Simulation summary

Formula & Symmetry & System & measured & Theory & Remark & Result \\
\hline
Sr$_{2}$LaNi & P4mm, no. 99 & - & - & PBEsol & - & density of states N(E) averaged over approximately E$_{F}$ ± 0.2 eV 1.044 states/eV per atom; mean Fermi velocity ⟨v$_{F}$⟩ 2.372 10⁵ m/s; Voigt–Reuss–Hill shear modulus 10.36 GPa; E$_{Hill}$ 27.39 GPa; c$_{11}$ 64.52 GPa; c$_{12}$ 7.29 GPa \\
Au$_{2}$GeO$_{3}$ & Cc, no. 9 & - & - & PBEsol & doubtful & hole effective mass (harmonic mean over directions) 1.480 m_0 \\
RbSrPO4 & Pnma & electrons & - & r²SCAN + SOC & - & Seebeck coefficient S at T = 300 K and doping concentration 1e+18 cm⁻³ -391 μV K⁻¹; Seebeck coefficient S at T = 300 K and doping concentration 1e+19 cm⁻³ -201 μV K⁻¹; Seebeck coefficient S at T = 300 K and doping concentration 1e+20 cm⁻³ -62 μV K⁻¹ \\
BaAl$_{2}$Si$_{2}$ & Pnma, no. 62 & (100) surface, a half layer of Ba termination above Si & - & r2SCAN & - & mean of the two principal surface stresses (tension positive) 0.6 N/m \\
ScMg$_{2}$Au & P4mm, no. 99 & - & - & r2SCAN & - & CIELAB lightness L* 82; a* value 4; CIE b* 3; chroma in the CIE L*a*b* colour space 5 \\
C$_{4}$H$_{6}$DyFO$_{6}$ & C2/m, no. 12 & (001) surface, 2 H termination above O and 2 O, from the bulk band edges & - & HSE06 & 4f levels left out & surface electron affinity χ 1.2 eV \\
Ba3Mo2O9 & R-3c & - & - & r²SCAN+rVV10 & - & magnetic moment per atom 0.0 μB/atom \\
Sr$_{2}$Au$_{4}$Zn$_{3}$Bi & P$\bar{4}$m2, no. 115 & - & - & r2SCAN & - & DOS at the Fermi level (SOC included) 0.39 per eV per atom \\
Co$_{2}$BiO$_{6}$ & P$\bar{3}$1m, no. 162 & - & - & PBEsol & - & density of states N(E) averaged over approximately E$_{F}$ ± 0.2 eV 0.615 states/eV per atom; degree of spin polarisation around E$_{F}$ -50.67 %; Voigt–Reuss–Hill shear modulus 76.83 GPa; E$_{Hill}$ 194.4 GPa; c$_{11}$ 291.9 GPa; c$_{12}$ 117.8 GPa \\
BaInNb$_{2}$N$_{5}$ & Pna2$_{1}$, no. 33 & - & - & r2SCAN & - & magnetic moment per atom 0.0 μB/atom \\
BaSr$_{2}$ZnO$_{4}$ & Cmcm, no. 63 & - & - & r2SCAN & - & shear modulus μ 47.6 GPa; Young's modulus (Y) 121 GPa; Poisson ratio 0.28; density 5.48 g/cm^3; bulk modulus B 90.0 GPa; universal anisotropy index A^U 0.14 \\
NdB$_{2}$C$_{2}$ & P4/mbm, no. 127 & - & - & r2SCAN & - & interband contribution to ε$_{2}$ at 0.5 eV 14; interband contribution to ε$_{2}$ at 0.75 eV 12; interband contribution to ε$_{2}$ at 1 eV 4.3; interband contribution to ε$_{2}$ at 1.25 eV 2.2; interband contribution to ε$_{2}$ at 1.5 eV 1.8; interband contribution to ε$_{2}$ at 2 eV 5.1 \\
YInSn$_{2}$Br$_{8}$ & P2/m, no. 10 & - & - & r²SCAN+rVV10 & - & electron mass parallel to the b-axis 0.39 m_0; effective electron mass at 5° to the c direction 1.7 m_0; electron effective mass m* along a direction tilted 5° from the reciprocal axis a* 6.3 m_0 \\
YMg$_{14}$Mn & Amm2, no. 38 & - & - & r2SCAN & - & magnetic moment per atom 0.3 μB/atom \\
La$_{5}$Sn$_{3}$ & I4/mcm, no. 140 & - & - & r2SCAN & - & average partial charge on lanthanum by Bader partitioning 1.09 e; average partial charge on tin by Bader partitioning -1.82 e \\
NaLiV$_{2}$Se$_{3}$S & C2/m, no. 12 & +1.5% biaxial strain parallel to (001) & - & evGW0@r²SCAN & - & calculated minimum direct energy gap 1.050 eV \\
Hf2SnSSe5 & P3m1 & - & - & HSE06+D3 & - & atomic volume 25 Å³ per atom \\
Ca$_{5}$Mg & Cmmm, no. 65 & - & - & r2SCAN & - & CIELAB lightness L* 90; a* value -2; CIE b* 8; chroma in the CIE L*a*b* colour space 8 \\
CdZnSe$_{2}$ & Pmn2$_{1}$, no. 31 & (100) surface, CdZnSe$_{2}$ termination above CdZnSe$_{2}$, from the bulk band edges & - & r²SCAN+rVV10 & - & E$_{vac}$ − E$_{VBM}$ 5.8 eV \\
InSe (indium monoselenide) & I4/mmm, no. 139 & electrons in the conduction band & - & HSE06 + SOC & - & maximum S²σ/τ at 300 K 12 ×10¹⁰ W/(m K² s); maximum S²σ/τ at 600 K 32 ×10¹⁰ W/(m K² s); maximum S²σ/τ at 900 K 53 ×10¹⁰ W/(m K² s) \\
Ca$_{4}$BiNTe & Cmcm, no. 63 & - & - & r²SCAN+rVV10 & - & N quadrupolar coupling magnitude 0.664 MHz; N NQR frequency ν$_{NQR}$ (highest line) 0.505 MHz; V$_{zz}$(Te) -4.16 ×10²¹ V/m²; quadrupole asymmetry parameter for tellurium 0.35 \\
Sr$_{2}$Pd$_{4}$Ga$_{3}$Sb & P$\bar{4}$m2, no. 115 & - & - & r2SCAN & - & average partial charge on strontium by Bader partitioning 1.42 e; average partial charge on palladium by Bader partitioning -0.85 e; average partial charge on gallium by Bader partitioning 0.21 e; average partial charge on antimony by Bader partitioning -0.08 e \\
C$_{4}$H$_{10}$Se & P1, no. 1 & +0.5% biaxial strain parallel to (010) & - & r²SCAN+D3(BJ) & - & cell parameter a 5.007 Å; density 1.622 g/cm^3; avg. NN distance r$_{NN}$ 1.142 Å; shortest C nearest-neighbour distance 1.090 Å; first-shell C bond distance (max.) 1.095 Å \\
Cu$_{2}$AsO$_{4}$ & P$\bar{1}$, no. 2 & temperature: 300 & - & Boltzmann equation in r²SCAN+U & without scattering by spins & average lattice thermal conductivity at 300 K from the Boltzmann transport equation with r2SCAN+U 1.07 W/(m·K); smallest principal value of the lattice thermal conductivity tensor at 300 K from the Boltzmann transport equation with r²SCAN+U 0.81 W/(m·K); κ$_{lat}$ anisotropy ratio (max/min) at 300 K from BTE calculations using r2SCAN with a Hubbard U correction 1.77 \\
Li2MnPuSe4 & P2/m & - & - & HSE06 & - & calculated direct band gap 0.28 eV \\
Sc4GaSiC2 & P-6m2 & - & - & r2SCAN & metallic, and in good metals electrons carry most of the heat & bulk modulus divided by modulus of rigidity 1.49; v$_{l}$ 7.18 km s⁻¹; speed of sound (transverse waves) 4.27 km s⁻¹; mean sound speed 4.73 km s⁻¹; T$_{D}$ 550 K; minimum phonon thermal conductivity 1.3 W/(m·K) \\
MgRu$_{4}$Si$_{3}$ & P4/mmm, no. 123 & - & - & time-dependent r²SCAN & - & TDDFT principal electron energy-loss peak position 24.6 eV \\
C$_{15}$H$_{10}$O$_{2}$ & P$\bar{1}$, no. 2 & P = 0.5 GPa & C15H10O2 (P-1) at ambient pressure: volume = 9.78 Å³/atom (296 K, diffraction) & LDA & - & atomic volume 8 Å³ per atom \\
TaO$_{2}$At & Cmcm, no. 63 & - & - & r²SCAN+rVV10 & - & E_above_hull 0.0 meV per atom; density 8.90 g/cm^3; formation energy per atom including spin-orbit coupling -2.241 eV atom⁻¹ \\
YNi$_{3}$Cu$_{2}$ & P6/mmm, no. 191 & - & - & r2SCAN & - & incompressibility 152 GPa \\
Eu5V3O7S6 & Pmmn & - & - & r2SCAN & - & Drude plasma frequency 0.51 eV; rms Fermi velocity ⟨v_F²⟩^(1/2) 0.39 ×10⁵ m/s; ρ$_{0λ}$ product 101 ×10⁻¹⁶ Ω m²; ω$_{p}$,min 0.28 eV; maximum plasma energy ħω_p 0.78 eV; ρ × λ (best axis) 53.5 ×10⁻¹⁶ Ω m² \\
Mg8InTe6Se3 & P1 & - & - & HSEsol & - & ΔH$_{f}$ -1.0 eV atom⁻¹ \\